Measurements on undoped Ag3PS4 (Pmn21) find a band gap of 2.43 eV (powder, diffuse reflectance).
Task: estimate the HSE result for niobium at the silver position (Nb$_\text{Ag}$) (site 1 of 2) in Ag$_{3}$PS$_{4}$ (Pmn2$_{1}$, No. 31) (substitution level 1/12).
Answer: calculated widest gap near the Fermi level 1.298 eV and calculated gap between filled and empty levels 1.298 eV